| Formula | Space group | Case | Method | Remark | Result | observed |
|---|---|---|---|---|---|---|
| NiGe on F-terminated diamond(001) | - | - | r2SCAN with HSE06 band edges | this method failed its lab check | electron barrier 1.67 eV; hole barrier 3.63 eV | - |
| Zr-W-Re compound Zr3WRe5 | R-3 | (02-21) face | DFT (r2SCAN) | - | surface energy 3.10 J/m2 | - |
| Sc-Cu-In compound ScCuIn5 | P4/mmm | - | DFT (r2SCAN) | - | mean Bader basin volume (Sc) 13.3 Å³; mean Bader basin volume (Cu) 15.8 Å³; mean Bader basin volume (In) 25.1 Å³ | - |
| scandium titanium arsenide Sc4TiAs5 | I4/m | - | DFT (r2SCAN) | - | mean Bader charge (Sc) 1.65 e; mean Bader charge (Ti) 1.56 e; mean Bader charge (As) -1.63 e | - |
| Hf-Nb-Au compound HfNb2Au | P4mm | - | DFT (r2SCAN) | - | absorption of a small sphere in water (400 to 700 nm) 14 μm²/μm³; absorption of a small sphere in water (700 to 1350 nm) 4.3 μm²/μm³ | - |
| C2H3ON5 | P2_1/m | - | r2SCAN+rVV10 shifted to the HSE06 gap | - | refractive index at long wavelengths 1.73; electronic permittivity 2.98; refractive index at 589 nm 1.76; birefringence at long wavelengths 0.403; birefringence at 589 nm 0.430; Abbe number 35 | - |
| indium gallium nitride InGa2N3 | Cmc2_1 | electrons as charge carriers | r2SCAN + SOC | - | Seebeck coefficient at 900 K (doping 1e+18 per cm³) -389 μV/K; Seebeck coefficient at 900 K (doping 1e+19 per cm³) -202 μV/K; Seebeck coefficient at 900 K (doping 1e+20 per cm³) -72 μV/K | - |
| Y3SbO6 | R3 | - | DFT (r2SCAN) | - | volume 15.4 Å³/atom | - |
| calcium tin telluride Ca5SnTe6 | C2/m | hole transport | HSE06 + SOC | - | highest power factor over relaxation time (300 K) 11 ×10¹⁰ W/(m K² s); highest power factor over relaxation time (600 K) 23 ×10¹⁰ W/(m K² s); highest power factor over relaxation time (900 K) 29 ×10¹⁰ W/(m K² s) | - |
| gadolinium rhenium oxide Gd3ReO7 | Cmcm | - | DFT (r2SCAN) | - | volume 13.2 Å³/atom | volume = 13.27 Å³/atom (diffraction) |
| magnesium tin silicide Mg4SnSi | R-3m | - | DFT (r2SCAN) | - | electron mass (in the ab plane) 0.21 m_e; electron mass (along c) 0.68 m_e | Mg2Si0.5Sn0.5 (alloy, Fm-3m): electron mass = 0.9 m_e (polycrystal, 1.9e+20 carriers per cm³, density-of-states, n-type, Sb-doped, two conduction bands, low-temperature heat capacity) |
| Al2P2Se6 | R3 | - | r2SCAN+rVV10 | - | shear modulus 10.0 GPa; Young's modulus 27.1 GPa; Poisson ratio 0.36; density 4.30 g/cm³; hydrostatic bulk modulus 25.0 GPa; universal anisotropy index 3.1 | - |
| Ta2NbSbO10 | Pm | biaxially strained by +4.5% in the (010) plane | DFT-PBEsol | - | longest distance from Nb to its first shell of neighbours 2.149 Å; strain normal to the (010) plane 0.999 % | - |
| calcium nickel copper arsenide Ca2Ni3CuAs4 | P-4m2 | - | DFT (r2SCAN) | - | unscreened plasma energy of free electrons 4.07 eV; least unscreened plasma energy over polarisations 3.28 eV; lowest plasmon 16.31 eV; plasmonic quality −ε1/ε2 at 633 nm 0.68; sunlight absorbed by an opaque piece 43 %; daylight through a 10 nm film 56 % | - |
| Hg4BeSeTe4 | R3m | - | DFT-PBEsol | - | lowest optical phonon at the zone centre (negative if imaginary) 16.28 cm⁻¹ | - |
| HfMo5 | Cmmm | - | DFT (r2SCAN) | - | resistivity times mean free path along worst axis 8.42 ×10⁻¹⁶ Ω m² | - |
| niobium vanadium oxide Nb2VO5 | P1 | - | r2SCAN+U | - | density 5.65 g/cm³ | - |
| silver nickel sulfide AgNiS2 | R-3m | - | DFT (r2SCAN) | - | Neel temperature 282 K; mean field temperature 350 K; Curie Weiss temperature 289 K; magnon bandwidth 299 meV; fastest magnon speed 31 km/s | - |
| SrAt2 | P-3m1 | - | r2SCAN+rVV10 | - | calculated band gap 3.41 eV | - |
| In3GaSe3S | Cm | biaxially strained by +2% in the (100) plane | rev-vdW-DF2 | - | volume 28.5 Å³/atom | - |
| CaMnBi2 | P4/nmm | - | r2SCAN+rVV10 | - | sizes of spin moments (with spin-orbit coupling, Mn) 4.23 μB | - |
| LaCoGeSi2 | I4mm | - | DFT (r2SCAN) | - | shear modulus 69.5 GPa; Young's modulus 173 GPa; Poisson ratio 0.25; density 6.26 g/cm³; hydrostatic bulk modulus 114 GPa; universal anisotropy index 0.02 | - |
| Cd2HgZnTe4 | Pmm2 | I substituting for Te (next to 2 Cd, 1 Hg and 1 Zn), 1 in 16 | BEEF-vdW | - | calculated widest gap near the Fermi level 0.336 eV; calculated gap between filled and empty levels 0.000 eV | - |
| crystalline HfTiN2/ZrO2 interface | - | - | DFT (r2SCAN) | a learned potential made the glass | work function of the parted electrode 2.635 eV; unrelaxed work of separation 2.632 J/m² | - |
| gold scandium oxide Au3ScO6 | P-1 | C incorporated on the O sublattice (CO), chemical potentials from equilibrium with the compound's decomposition products, position 2i, (x, y, z) = (0.18, 0.14, 0.65) | r2SCAN with HSE06 band edges | further charges may be stable | formation energy with Fermi level in mid gap 7.21 eV | - |
| Hf-Pd-Zn compound HfPdZn4 | P6/mmm | - | DFT (r2SCAN) | - | elastic constant (C11) 229 GPa; elastic constant (C12) 80.9 GPa; elastic constant (C13) 86.5 GPa; elastic constant (C33) 208 GPa; elastic constant (C44) 43.7 GPa | - |
| lead tin oxide PbSn3O5 | P2_1 | - | hybrid DFT (HSE06) | - | calculated band gap 0.24 eV | - |
| Rh-Ag-Cu-Al compound RhAg2CuAl4 | P3m1 | - | DFT (r2SCAN) | without LO-TO splitting | highest zone-center phonon frequency 358 cm-1 | - |
| V2WFe | Fm-3m | (110) surface, 8.3 Å film | DFT (LDA) | doubtful: it includes the strain energy of another functional's geometry | surface energy 3.47 J/m2 | - |
| Pt2Mo-type MoNi2 | - | biaxially strained by -4.5% in the (001) plane, cell otherwise fixed | hybrid DFT (HSE06) | - | lowest optical phonon at the zone centre (negative if imaginary) 192.4 cm⁻¹ | - |
| yttrium palladium sulfide Y4PdS3 | Cmmm | - | DFT (r2SCAN) | - | absorption of a small sphere in water (400 to 700 nm) 28 μm²/μm³; absorption of a small sphere in water (700 to 1350 nm) 11 μm²/μm³ | - |
| tin silicide SnSi3 | Pmmn | - | DFT-PBEsol | - | volume 23.2 Å³/atom | - |